First-principles data

According to r2SCAN, monoclinic Sc6P2As3Sb (C2/m, No. 12) has a lattice constant a of 16.91 Å, a lattice constant b of 3.874 Å, a lattice constant c of 7.797 Å, a density of 4.526 g/cm³, a mean distance to the nearest neighbour of 2.679 Å and a β of the conventional cell of 103.0 °.
According to r2SCAN, P substituting for Ge in post-perovskite MgGeO3 (Cmcm) (1 in 6) has a lattice constant a of 2.838 Å, a lattice constant b of 9.387 Å, a lattice constant c of 6.938 Å, a mean distance from the doped site to its 6 nearest neighbours of 1.745 Å and a change in volume per atom of 1.579 %.
At the PBE0 level, Ca2CuO3 (Immm) shows a lattice constant a of 3.255 Å, a lattice constant b of 3.770 Å and a lattice constant c of 12.207 Å. In experiments on Ca2CuO3 (Immm), a = 3.259, b = 3.779, c = 12.239 Å (diffraction, on the paper's own axes).
According to HSE06+D3, cubic Nd3Te4 (I-43d, No. 220) has a lattice constant a of 9.312 Å. In experiments on it, a = 9.43 Å (Th3P4 type).
At the r2SCAN level, substitutional Cd on the In site in orthorhombic MgSc2In (Cmcm, No. 63) (1 in 12) shows a lattice constant a of 6.751 Å, a lattice constant b of 10.42 Å, a lattice constant c of 5.095 Å, a mean distance from the doped site to its 12 nearest neighbours of 3.167 Å and a change in volume per atom of -0.054 %.
According to r2SCAN, trigonal K6OPo2 (P-3m1, No. 164) has a lattice constant a of 7.670 Å, a lattice constant c of 6.083 Å, a density of 3.582 g/cm³ and a mean distance to the nearest neighbour of 2.847 Å.
At the r2SCAN+rVV10 level, trigonal ordered W0.75Mo0.25Se0.5Te1.5 (P3m1, No. 156) shows a lattice constant a of 3.474 Å, a lattice constant c of 27.93 Å, a density of 8.938 g/cm³ and a mean distance to the nearest neighbour of 2.676 Å.
At the B3LYP level, cotunnite-type BaH2 shows a lattice constant a of 6.936 Å, a lattice constant b of 4.172 Å and a lattice constant c of 7.952 Å. As measured, it has a = 6.81, b = 4.168, c = 7.87 Å (powder X-ray diffraction, on the paper's own axes).